DFT results

formula  space group  system  method  remark  result  experiment
Mg₃TaIr₄  P4/mmm, No. 123  -  r²SCAN  metallic, and in good metals electrons carry most of the heat  electron thermal conductivity ke at 300 K (WF law) 170 W/(m K); B/G ratio 1.83; longitudinal wave speed cL 4.85 km s⁻¹; transverse sound velocity 2.72 km s⁻¹; average elastic wave velocity vm 3.03 km s⁻¹; Debye temperature (ΘD) 366 K; amorphous limit of the lattice thermal conductivity 0.94 W/(m K)  -
ordered Ba₀.₅Sr₀.₅AgZn  P3̄m1, No. 164  -  r²SCAN  metallic, and in good metals electrons carry most of the heat  electron thermal conductivity ke at 300 K (WF law) 34 W/(m K); B/G ratio 4.03; longitudinal wave speed cL 2.92 km s⁻¹; transverse sound velocity 1.26 km s⁻¹; average elastic wave velocity vm 1.43 km s⁻¹; Debye temperature (ΘD) 141 K; amorphous limit of the lattice thermal conductivity 0.33 W/(m K)  -
Nb₂InC MAX phase  -  -  r²SCAN  metallic, and in good metals electrons carry most of the heat  electron thermal conductivity ke at 300 K (WF law) 31 W/(m K); B/G ratio 1.63; longitudinal wave speed cL 6.13 km s⁻¹; transverse sound velocity 3.56 km s⁻¹; average elastic wave velocity vm 3.95 km s⁻¹; Debye temperature (ΘD) 469 K; amorphous limit of the lattice thermal conductivity 1.2 W/(m K)  -
NiRu2Al3  Cmmm  -  r²SCAN  metallic, and in good metals electrons carry most of the heat  electron thermal conductivity ke at 300 K (WF law) 150 W/(m K); B/G ratio 1.61; longitudinal wave speed cL 7.12 km s⁻¹; transverse sound velocity 4.15 km s⁻¹; average elastic wave velocity vm 4.60 km s⁻¹; Debye temperature (ΘD) 586 K; amorphous limit of the lattice thermal conductivity 1.6 W/(m K)  -
ScGe  Pnma  -  r²SCAN  metallic, and in good metals electrons carry most of the heat  electron thermal conductivity ke at 300 K (WF law) 34 W/(m K); B/G ratio 1.42; longitudinal wave speed cL 6.08 km s⁻¹; transverse sound velocity 3.67 km s⁻¹; average elastic wave velocity vm 4.05 km s⁻¹; Debye temperature (ΘD) 452 K; amorphous limit of the lattice thermal conductivity 1.0 W/(m K)  -
Nb₄SnB₂As  P6̄m2, No. 187  -  r²SCAN  metallic, and in good metals electrons carry most of the heat  electron thermal conductivity ke at 300 K (WF law) 27 W/(m K); B/G ratio 1.61; longitudinal wave speed cL 6.44 km s⁻¹; transverse sound velocity 3.76 km s⁻¹; average elastic wave velocity vm 4.17 km s⁻¹; Debye temperature (ΘD) 496 K; amorphous limit of the lattice thermal conductivity 1.2 W/(m K)  -
Sc₆S₅  C2/m, No. 12  -  r²SCAN  metallic, and in good metals electrons carry most of the heat  electron thermal conductivity ke at 300 K (WF law) 11 W/(m K); B/G ratio 1.82; longitudinal wave speed cL 6.90 km s⁻¹; transverse sound velocity 3.88 km s⁻¹; average elastic wave velocity vm 4.32 km s⁻¹; Debye temperature (ΘD) 485 K; amorphous limit of the lattice thermal conductivity 1.2 W/(m K)  -
BaLaCu₂Ge₂  P3̄m1, No. 164  -  r²SCAN  metallic, and in good metals electrons carry most of the heat  electron thermal conductivity ke at 300 K (WF law) 21 W/(m K); B/G ratio 1.90; longitudinal wave speed cL 4.15 km s⁻¹; transverse sound velocity 2.31 km s⁻¹; average elastic wave velocity vm 2.57 km s⁻¹; Debye temperature (ΘD) 265 K; amorphous limit of the lattice thermal conductivity 0.59 W/(m K)  -
CrB-type NdPt  -  -  r²SCAN  metallic, and in good metals electrons carry most of the heat  electron thermal conductivity ke at 300 K (WF law) 50 W/(m K); B/G ratio 3.13; longitudinal wave speed cL 3.49 km s⁻¹; transverse sound velocity 1.65 km s⁻¹; average elastic wave velocity vm 1.86 km s⁻¹; Debye temperature (ΘD) 192 K; amorphous limit of the lattice thermal conductivity 0.45 W/(m K)  -
Sc₃CuAl₃Si₂  P6̄2m, No. 189  -  r²SCAN  metallic, and in good metals electrons carry most of the heat  electron thermal conductivity ke at 300 K (WF law) 25 W/(m K); B/G ratio 1.45; longitudinal wave speed cL 7.44 km s⁻¹; transverse sound velocity 4.46 km s⁻¹; average elastic wave velocity vm 4.93 km s⁻¹; Debye temperature (ΘD) 574 K; amorphous limit of the lattice thermal conductivity 1.4 W/(m K)  -
L12 PdCu3  Pm-3m  at 300 K  r²SCAN  metallic, and in good metals electrons carry most of the heat; the lattice part leaves out scattering by electrons, so may be too high  electron thermal conductivity ke at 300 K (WF law) 270 W/(m K); lattice thermal conductivity 6.8 W/(m K); phonon thermal conductivity of the isotopically pure crystal 6.9 W/(m K); κph with boundary scattering for 100 nm grains 5.6 W/(m K); phonon thermal diffusivity 2.1 mm²/s; volumetric heat capacity at constant volume 3.17 MJ/(m³ K); heat-capacity-weighted phonon–phonon linewidth in per cent of frequency 2.0  -
AgAu5Ga  P4/mmm  -  r²SCAN  metallic, and in good metals electrons carry most of the heat  electron thermal conductivity ke at 300 K (WF law) 96 W/(m K); B/G ratio 6.55; longitudinal wave speed cL 3.16 km s⁻¹; transverse sound velocity 1.12 km s⁻¹; average elastic wave velocity vm 1.28 km s⁻¹; Debye temperature (ΘD) 145 K; amorphous limit of the lattice thermal conductivity 0.44 W/(m K)  -
LaRhPt  Imma, No. 74  -  r²SCAN  metallic, and in good metals electrons carry most of the heat  electron thermal conductivity ke at 300 K (WF law) 18 W/(m K); B/G ratio 2.94; longitudinal wave speed cL 4.21 km s⁻¹; transverse sound velocity 2.04 km s⁻¹; average elastic wave velocity vm 2.29 km s⁻¹; Debye temperature (ΘD) 254 K; amorphous limit of the lattice thermal conductivity 0.64 W/(m K)  -
CuAl  P2₁/m, No. 11  -  r²SCAN  metallic, and in good metals electrons carry most of the heat  electron thermal conductivity ke at 300 K (WF law) 110 W/(m K); B/G ratio 1.81; longitudinal wave speed cL 6.15 km s⁻¹; transverse sound velocity 3.47 km s⁻¹; average elastic wave velocity vm 3.86 km s⁻¹; Debye temperature (ΘD) 482 K; amorphous limit of the lattice thermal conductivity 1.3 W/(m K)  -
BaCu2Si  Pmmn  -  r²SCAN  metallic, and in good metals electrons carry most of the heat  electron thermal conductivity ke at 300 K (WF law) 25 W/(m K); B/G ratio 2.40; longitudinal wave speed cL 4.09 km s⁻¹; transverse sound velocity 2.12 km s⁻¹; average elastic wave velocity vm 2.37 km s⁻¹; Debye temperature (ΘD) 255 K; amorphous limit of the lattice thermal conductivity 0.61 W/(m K)  -
GdRh₂B₂C  I4/mmm, No. 139  -  r²SCAN  metallic, and in good metals electrons carry most of the heat  Wiedemann–Franz estimate of the electron thermal conductivity in PBEsol at 300 K 41 W/(m K); B/G ratio 3.59; longitudinal wave speed cL 5.71 km s⁻¹; transverse sound velocity 2.57 km s⁻¹; average elastic wave velocity vm 2.90 km s⁻¹; Debye temperature (ΘD) 374 K; amorphous limit of the lattice thermal conductivity 1.1 W/(m K)  -
SmPdZn  P-62m  -  r²SCAN  metallic, and in good metals electrons carry most of the heat  electron thermal conductivity ke at 300 K (WF law) 13 W/(m K); B/G ratio 3.25; longitudinal wave speed cL 3.83 km s⁻¹; transverse sound velocity 1.79 km s⁻¹; average elastic wave velocity vm 2.01 km s⁻¹; Debye temperature (ΘD) 220 K; amorphous limit of the lattice thermal conductivity 0.56 W/(m K)  -
ScMg2Pd3  P4/mmm  -  r²SCAN  metallic, and in good metals electrons carry most of the heat  electron thermal conductivity ke at 300 K (WF law) 96 W/(m K); B/G ratio 4.43; longitudinal wave speed cL 4.47 km s⁻¹; transverse sound velocity 1.86 km s⁻¹; average elastic wave velocity vm 2.10 km s⁻¹; Debye temperature (ΘD) 246 K; amorphous limit of the lattice thermal conductivity 0.70 W/(m K)  -
CaPd5  P6/mmm  -  r²SCAN  metallic, and in good metals electrons carry most of the heat  electron thermal conductivity ke at 300 K (WF law) 36 W/(m K); B/G ratio 2.47; longitudinal wave speed cL 4.74 km s⁻¹; transverse sound velocity 2.43 km s⁻¹; average elastic wave velocity vm 2.73 km s⁻¹; Debye temperature (ΘD) 310 K; amorphous limit of the lattice thermal conductivity 0.78 W/(m K)  -
NaCl-type InTe  -  -  r2SCAN+rVV10  metallic, and in good metals electrons carry most of the heat  electronic thermal conductivity at 300 K from the Wiedemann–Franz law (r2SCAN) 30 W/(m K); B/G ratio 3.18; longitudinal wave speed cL 3.22 km s⁻¹; transverse sound velocity 1.51 km s⁻¹; average elastic wave velocity vm 1.70 km s⁻¹; Debye temperature (ΘD) 164 K; amorphous limit of the lattice thermal conductivity 0.36 W/(m K)  InTe (I4/mcm): Debye temperature 169 K (single crystal, calorimetric, T^3 term of the specific heat)
Sc3Ir2In3  P-62m  -  r²SCAN  metallic, and in good metals electrons carry most of the heat  electron thermal conductivity ke at 300 K (WF law) 30 W/(m K); B/G ratio 2.23; longitudinal wave speed cL 4.40 km s⁻¹; transverse sound velocity 2.33 km s⁻¹; average elastic wave velocity vm 2.61 km s⁻¹; Debye temperature (ΘD) 287 K; amorphous limit of the lattice thermal conductivity 0.69 W/(m K)  -
Sm₉Ga₄  I4/m, No. 87  -  r²SCAN  metallic, and in good metals electrons carry most of the heat  electron thermal conductivity ke at 300 K (WF law) 3.3 W/(m K); B/G ratio 1.96; longitudinal wave speed cL 3.38 km s⁻¹; transverse sound velocity 1.86 km s⁻¹; average elastic wave velocity vm 2.07 km s⁻¹; Debye temperature (ΘD) 204 K; amorphous limit of the lattice thermal conductivity 0.43 W/(m K)  -
V₄SiC₂P  P6̄m2, No. 187  -  r²SCAN  metallic, and in good metals electrons carry most of the heat  electron thermal conductivity ke at 300 K (WF law) 24 W/(m K); B/G ratio 1.73; longitudinal wave speed cL 8.63 km s⁻¹; transverse sound velocity 4.93 km s⁻¹; average elastic wave velocity vm 5.48 km s⁻¹; Debye temperature (ΘD) 730 K; amorphous limit of the lattice thermal conductivity 2.1 W/(m K)  -
TaIrCu4  F-43m  -  r²SCAN  metallic, and in good metals electrons carry most of the heat  Wiedemann–Franz estimate of the electron thermal conductivity in PBEsol at 300 K 28 W/(m K); B/G ratio 2.34; longitudinal wave speed cL 5.15 km s⁻¹; transverse sound velocity 2.69 km s⁻¹; average elastic wave velocity vm 3.00 km s⁻¹; Debye temperature (ΘD) 385 K; amorphous limit of the lattice thermal conductivity 1.1 W/(m K)  -
TaMo7  P4/mmm  -  r²SCAN  metallic, and in good metals electrons carry most of the heat  electron thermal conductivity ke at 300 K (WF law) 110 W/(m K); B/G ratio 2.18; longitudinal wave speed cL 6.19 km s⁻¹; transverse sound velocity 3.30 km s⁻¹; average elastic wave velocity vm 3.69 km s⁻¹; Debye temperature (ΘD) 437 K; amorphous limit of the lattice thermal conductivity 1.1 W/(m K)  -